According to HSE12s, A15 Nb3Te has a density of states within about 0.4 eV of the Fermi level of 0.419 states/eV per atom.
At the rMS-RPBEl level, LiIrBi2O6 (space group R3) shows a density of states within about 0.4 eV of the Fermi level of 0.450 states/eV per atom.
According to HISS, MnPd3Ni12 (space group P4/mmm) (remark: doubtful: the run may have ended in a false, metastable or unconverged electronic or spin state) has a density of states within about 0.4 eV of the Fermi level of 0.246 states/eV per atom, a spin polarisation near the Fermi level of -13.97 % and a largest spin moment on one atom of 4.088 μB.
According to revTPSS, MnPd9Au2 (space group P4/mmm) has a density of states within about 0.4 eV of the Fermi level of 1.051 states/eV per atom, a spin polarisation near the Fermi level of -0.34 % and a largest spin moment on one atom of 3.963 μB.
At the r²SCAN level, L12 CrPt3 (space group Pm-3m) shows a density of states within about 0.4 eV of the Fermi level of 1.057 states/eV per atom, a spin polarisation near the Fermi level of 50.98 % and a largest spin moment on one atom of 3.151 μB. When it is measured, the ordered moment is 2.88 μB (for Cr, polarized neutron diffraction).
According to HSE06, NiPb4 (space group Fmmm) has a density of states within about 0.4 eV of the Fermi level of 0.484 states/eV per atom.
At the r2SCAN-L level, W2InGaO8 (space group Imm2) (pressurized to 1.5 GPa) shows a density of states within about 0.4 eV of the Fermi level of 0.453 states/eV per atom.
According to PBEsol, Co4SiGe (space group Pmn21) has a density of states within about 0.4 eV of the Fermi level of 1.071 states/eV per atom, a spin polarisation near the Fermi level of -7.26 %, a shear modulus (Hill average) of 106.0 GPa, a Young's modulus (Hill average) of 276.3 GPa, a largest spin moment on one atom of 0.362 μB and a Poisson's ratio (Hill average) of 0.303.
According to PBEsol, Sc2Rh5ZnB2 (space group P4/mbm) has a density of states within about 0.4 eV of the Fermi level of 0.361 states/eV per atom.
According to LDA, P substituting for As (site 2 of 2) in La6GeAs3S2 (space group P-1) (1 in 9) has a density of states within about 0.4 eV of the Fermi level of 0.281 states/eV per atom.
According to PBEsol, HfZrAl3 (space group C2) (4:4 superlattice) has a density of states within about 0.4 eV of the Fermi level of 0.545 states/eV per atom.
At the LDA level, MgYAu2Zn2 (space group P-3m1) shows a density of states within about 0.4 eV of the Fermi level of 0.473 states/eV per atom.
At the HSE06 level, Ga2AlN2As (space group P3m1) (pressurized to 4 GPa) shows a density of states within about 0.4 eV of the Fermi level of 0.082 states/eV per atom.
According to r²SCAN, Y3PdAg2 (space group C2/m) has a density of states within about 0.4 eV of the Fermi level of 0.647 states/eV per atom.
According to rMS-RPBEl, a neutral Ti antisite on the Nb site (site 1 of 2) in HfNb2TiO8 (space group Pmm2) (supercell size: 24 atoms) has a density of states within about 0.4 eV of the Fermi level of 0.195 states/eV per atom.
At the PBEsol level, a neutral vacancy on the La sublattice (next to 1 La, 12 Rh and 3 Sr) in SrLa3Rh8 (space group R3m) (supercell size: 36 atoms) shows a density of states within about 0.4 eV of the Fermi level of 0.918 states/eV per atom.
According to HSE06, Hf3TaAl2C2 (space group P3m1) has a density of states within about 0.4 eV of the Fermi level of 0.234 states/eV per atom.
According to PBEsol, a neutral Ba interstitial in Ba2Ga3Al (space group Fmmm) (24-atom cell) has a density of states within about 0.4 eV of the Fermi level of 0.584 states/eV per atom.
According to LAK, Ta substituting for Nb in NbRhNi4 (space group F-43m) (1 in 4) has a density of states within about 0.4 eV of the Fermi level of 1.004 states/eV per atom.
According to LAK, TiMo3Se2Te6 (space group P3m1) (uniaxially strained by -2% along [1-100]) has a density of states within about 0.4 eV of the Fermi level of 0.246 states/eV per atom.
At the rev-vdW-DF2 level, Au on the Ru site (site 5 of 11) in Ru11Rh3 (space group P3m1) (with 9.09% gold) shows a density of states within about 0.4 eV of the Fermi level of 0.981 states/eV per atom.
At the MVS level, a neutral vacancy on the Hf sublattice (next to 6 N) in Hf3Ti2C2N3 (space group R-3m) (supercell size: 40 atoms) shows a density of states within about 0.4 eV of the Fermi level of 0.234 states/eV per atom.
According to WC, Au3Ge (space group Pmmn) has a density of states within about 0.4 eV of the Fermi level of 0.279 states/eV per atom.
According to r²SCAN, MgZrRuRh (space group F-43m) has a density of states within about 0.4 eV of the Fermi level of 0.521 states/eV per atom.